First-principles data

Within EAM (force field), fcc zirconium is found to have a volume of 23.3 Å3/atom. In experiments on Zr (Im-3m), the volume is 23.72 Å³/atom (diffraction).
Ta₂VPt (Ama2) was studied in GGA-PBEsol, where its volume equals 15.8 Å3/atom.
Fr₄TlIBr₄ (P4mm) was studied in r2SCAN+rVV10, where its volume equals 40.1 Å3/atom.
KZnAs (P-6m2) was studied in AM05, where its volume equals 26.3 Å3/atom. Measurements on KZnAs (P63/mmc) find a volume of 26.43 Å³/atom (diffraction).
Within LAK, pyrite-type magnesium ditelluride is found to have a volume of 30.9 Å3/atom. Measurements on it find a volume of 28.89 Å³/atom (diffraction).
Within GGA-PBEsol, α-molybdenum diboride (under 8 GPa) is found to have a volume of 8.4 Å3/atom. Measurements on MoB2 (P6/mmm) at ambient pressure find a volume of 8.36 Å³/atom (diffraction).
nickel metaborate (C2/c) was studied in r2SCAN+rVV10, where its volume equals 7.6 Å3/atom.
Within GGA-PBE, Tm₃Fe₃Bi₄ (Fdd2) is found to have a volume of 23.6 Å3/atom.
Within r2SCAN meta-GGA, YbRhH3 (Pm-3m) is found to have a volume of 9.6 Å3/atom.
Within rev-vdW-DF2, BaGaSi (P6̄m2) is found to have a volume of 26.5 Å3/atom.
Within r2SCAN meta-GGA, LaAg₅ (F4̄3m) is found to have a volume of 20.5 Å3/atom.
Within r2SCAN meta-GGA, ordered Si₀.₅Ge₀.₅ (Pmma) (biaxially strained by -1.5% in the (001) plane) is found to have a volume of 20.9 Å3/atom.
rocksalt holmium monosulfide was studied in r2SCAN+rVV10, where its volume equals 20.3 Å3/atom. As measured, it has a volume of 20.36 Å³/atom (diffraction).
Within PET-MAD-S 1.6 (machine-learned potential), GaAlN2 (P3m1) is found to have a volume of 10.9 Å3/atom.
Within r2SCAN meta-GGA, MoVC₂ (R3m) is found to have a volume of 12.0 Å3/atom.
Within r2SCAN meta-GGA, zirconium nitride fluoride (Fdd2) is found to have a volume of 12.6 Å3/atom.